Calculated properties

According to GGA-PBEsol, Nb3Ir (Pm-3n) ((001)-plane biaxial strain: +1%) (remark: without LO-TO splitting) has a highest-frequency Γ mode without LO–TO splitting of 294 cm-1. At the HSE06 hybrid DFT level, NbTeS4 (P-1) shows a calculated monolayer band gap of 1.13 eV. At the r²SCAN+rVV10 level, Sc4MgSb5 (Immm) shows a plasma frequency of 2.57 eV, a root-mean-square Fermi velocity of 4.82 ×10⁵ m/s, a ρ0 × λ of 40.1 ×10⁻¹⁶ Ω m², a lowest free-carrier plasma energy of 1.94 eV, a largest principal value of ωp of 3.12 eV and a ρλ product along the best axis of 27.3 ×10⁻¹⁶ Ω m². At the r2SCAN meta-GGA level, Fe3PtNi2 (P4/mmm) shows a ΔEf of -0.1 eV atom⁻¹. At the r2SCAN meta-GGA level, Zr2Pt2GaBi (I-42d) shows a G of 59.0 GPa, a modulus of elasticity in tension of 155 GPa, a Poisson's ratio (μ) of 0.31, a density of 11 g/cm³, a bulk modulus B of 136 GPa and a universal elastic anisotropy (AU) of 0.11. At the r2SCAN meta-GGA level, Nd2MgIrO6 (P21/c) shows a K/μ of 2.58, a P-wave velocity VP of 5.65 km s⁻¹, a shear sound velocity of 2.86 km s⁻¹, an average sound speed v_avg of 3.20 km s⁻¹, a TD of 415 K and a glass limit of κ_lat of 1.2 W/mK. According to r2SCAN meta-GGA, ordered Cd0.5Zn0.5S (Pmc21) has a powder SHG coefficient of 6.85 pm/V, a max. d_SHG (all polarizations parallel) of 13.9 pm/V and a Miller's ratio of 0.079 pm/V. At the HSE06 hybrid DFT level, Ba2YMn3O8 (P4/mmm) shows a calculated E_gap of 0.0 eV. According to r2SCAN meta-GGA, PdRu (P-3m1) has an electronic DOS in a window of about ±0.2 eV centered on the Fermi energy of 1.282 states/eV per atom, a G_Hill of 82.84 GPa, a Young's modulus E in the Hill approximation of 223.2 GPa, an elastic modulus C11 of 409.3 GPa, an elastic modulus C12 of 191.9 GPa and an elastic modulus C13 of 150.0 GPa. At the the study of a defect (r²SCAN, against HSE06's band edges) level, Ge-site Rh (RhGe) in ordered Ge0.1875Si0.8125 (P1) shows a defect formation enthalpy at mid-gap EF under the growth conditions most favourable to the defect of 2.15 eV. According to r2SCAN meta-GGA, Y2Pd2Ag (P4/mbm) has a spectral width of the hyperbolic regime of 0.00 eV and an average interband dielectric loss factor ε″ over the 800–2500 nm band of 38. At the r2SCAN meta-GGA level, the (100) Sc5NiPd4 surface (P4/mmm) (top layer NiPd4, then 5 Sc) shows a WF of 4.5 eV. At the GGA-PBEsol level, Hf-site Ta (TaHf) in ordered Hf0.2Zr0.8Zn (P4/mmm) (sublattice concentration 1/4) shows an electronic DOS in a window of about ±0.4 eV centered on the Fermi energy of 0.515 states/eV per atom. According to r2SCAN meta-GGA, LuMn2Ge2 (I4/mmm) has an interband contribution to ε2 at 3 eV of 14 and an interband contribution to ε2 at 5 eV of 9.4. According to HSE06 hybrid DFT, BaPbTi2O6 (Amm2) has a calculated E_gap of 3.5 eV. According to r²SCAN+SOC, Fe7Al2 (P-3m1) ((0001)-plane biaxial strain: +3.6%) has a net magnetic moment μ of 2.0 μB/atom. According to r2SCAN meta-GGA, Li2TeO4 (P4122) has a ΔEf of -1.7 eV atom⁻¹. At the r²SCAN + spin-orbit coupling level, Ba2Bi2O5 (P4/mmm) (remark: The undoped crystal's own electrons and holes change the coefficient by 10 μV/K or more up to 10²⁰ per cm³ at 300 K, up to 10²⁰ at 600 K and up to 10²⁰ at 900 K, and the second set's often at heavier doping and lower temperature too. Those values, of which some even have their sign reversed, hang on the overlap, and on giving electrons and holes the same relaxation time. r2SCAN can close a real gap. HSE06 gives these bands no gap) shows an undoped a-axis Seebeck coefficient at 300 K of 2 uV/K, an undoped a-axis Seebeck coefficient at 600 K of 3 uV/K, an undoped a-axis Seebeck coefficient at 900 K of 7 uV/K, an undoped c-axis Seebeck coefficient at 300 K of -55 uV/K, an undoped c-axis Seebeck coefficient at 600 K of -103 uV/K and an undoped c-axis Seebeck coefficient at 900 K of -137 uV/K. At the r2SCAN meta-GGA level, KB21H18 (C2) shows a static relative permittivity of 5. According to r²SCAN+rVV10 shifted to the HSE06 gap, C4H6NiS6 (P21/c) has a calculated blueshift of the absorption onset from the bandgap of 0.06 eV, a direct optical absorption onset E_onset at 10 μm⁻¹ of 2.80 eV and an ideal solar cell efficiency for a 0.5 μm thick absorber with direct absorption only of 21.2 %. At the r2SCAN meta-GGA level, CaFeB4 (Cmmm) shows a ΔEf of -0.3 eV atom⁻¹. At the r2SCAN meta-GGA level, a neutral Bi vacancy in Bi2O2(SO4) (C2/c) (Bi-rich) shows an energy of formation with atoms fixed at their unrelaxed positions of 8.86 eV and a ΔM_tot of 1 μ_B. At the HSE06 hybrid DFT level, CuCl2 (Pnnm) shows a calculated Eg^dir of 2.90 eV. According to r2SCAN meta-GGA, Y2Ga2Sn (P4/mbm) has a calculated fundamental gap including spin–orbit effects of 0.00 eV. According to r2SCAN meta-GGA, Si13As9 (P2/m) (temperature: 300) has a c-axis lattice thermal conductivity at 300 K from the Boltzmann transport equation with r2SCAN of 7.90 W/mK. At the r2SCAN meta-GGA level, Rb3Ac(BO3)2 (P-3m1) shows an in-plane (ab) hole effective mass of 2.1 m₀. At the r²SCAN+U level, SrMo2O2(P2O7)2 (P21/c) (at T = 300 K) shows a lattice contribution to the thermal conductivity of 1.5 W/mK, a lattice thermal conductivity κ_pure of isotopically pure material of 1.5 W/mK, a κ_lat (grain size 100 nm) of 1.4 W/mK, a lattice contribution to the thermal diffusivity of 0.73 mm²/s, a volumetric heat capacity at constant volume of 2.11 MJ/(m³ K) and an anharmonic linewidth/frequency (heat-capacity-weighted, %) of 2.4. At the r2SCAN meta-GGA level, epsilon-Cu3Sn (Pmmn) shows an a-axis CTE at 300 K of 15.7 10⁻⁶/K, an axial thermal expansivity (1/b)(db/dT) at 300 K of 25.0 10⁻⁶/K and a c-axis CTE at 300 K of 17.0 10⁻⁶/K. Measurements on it find a linear thermal expansion coefficient of 19 10⁻⁶/K (polycrystal, 293 K, push-rod dilatometry from -50 to 200 C) and a linear thermal expansion coefficient of 19 10⁻⁶/K (orthorhombic Cu3Ti type). According to r2SCAN meta-GGA, Sc5Au4Al (P4/mmm) has a B0 of 107 GPa. At the r2SCAN meta-GGA level, CrMn2InN (P4/mmm) shows a 450 nm reflectance of 45 %, a 550 nm reflectance of 47 %, a 633 nm reflectance of 53 % and a 650 nm reflectance of 55 %. According to r2SCAN meta-GGA, Li4PbCrO6 (C2) has a calculated Eg^dir of 0.85 eV and a calculated fundamental gap including spin–orbit effects of 0.82 eV. At the r2SCAN meta-GGA level, the (10-10) surface of PbPtF6 (R-3m) (ending in F over 2 F and PbPt) shows an offset of occupied surface levels above the VB edge of 0.55 eV and an isotropic surface stress f (tensile positive) of 0.6 N/m.